{"compound": "Y2Ru5B4", "space_group": "Fmmm", "method": "DFT-r2SCAN", "bulk modulus B0 [GPa]": 197}
{"compound": "Ti7BeB8C2", "space_group": "P-3m1", "method": "DFT-r2SCAN", "bulk modulus B0 [GPa]": 194}
{"compound": "chalcopyrite CuGaS2", "method": "SCAN", "bulk modulus B0 [GPa]": 88, "measured": "bulk modulus = 94 GPa (chalcopyrite)"}
{"compound": "K2B3C13", "space_group": "#191", "method": "DFT-r2SCAN", "bulk modulus B0 [GPa]": 100}
{"compound": "YGaTeO6", "space_group": "#163", "method": "DFT-r2SCAN", "bulk modulus B0 [GPa]": 161}
{"compound": "Lu5Pd2Bi", "space_group": "I4/mcm", "method": "r2SCAN+rVV10", "bulk modulus B0 [GPa]": 77}
{"compound": "HoAlGe", "space_group": "#63", "method": "DFT-r2SCAN", "bulk modulus B0 [GPa]": 91}
{"compound": "Hf10SnO21", "space_group": "P-1", "method": "DFT-PBEsol", "bulk modulus B0 [GPa]": 169}
{"compound": "hexagonal NbSi2", "method": "DFT-r2SCAN", "bulk modulus B0 [GPa]": 184, "measured": "bulk modulus = 191.5 GPa (single crystal, resonant ultrasound spectroscopy)"}
{"compound": "Ag3Zn4F12", "space_group": "#204", "method": "DFT-r2SCAN", "bulk modulus B0 [GPa]": 101}
{"compound": "LiLaS2", "space_group": "#166", "method": "MACE-MPA-0+D3(BJ) (machine-learned potential)", "bulk modulus B0 [GPa]": 46}
{"compound": "Rb2TlAs", "space_group": "#38", "system": "at the lattice parameters of Cs2TlAs", "method": "SevenNet-0 (machine-learned potential)", "remark": "doubtful: it relaxed to a cell whose proportions differ from the given one's by over 8%", "bulk modulus B0 [GPa]": 4}
{"compound": "Hf2Cu2GaSiAs2", "space_group": "P-4m2", "method": "DFT-PBEsol", "bulk modulus B0 [GPa]": 137}
{"compound": "BeZn4SSe4", "space_group": "#160", "method": "MACE-MPA-0 (machine-learned potential)", "bulk modulus B0 [GPa]": 64}
{"compound": "TiNiSi-type TiPtGe", "method": "DFT-r2SCAN", "bulk modulus B0 [GPa]": 186}
{"compound": "IrSi2", "space_group": "#64", "method": "DFT-r2SCAN", "bulk modulus B0 [GPa]": 214}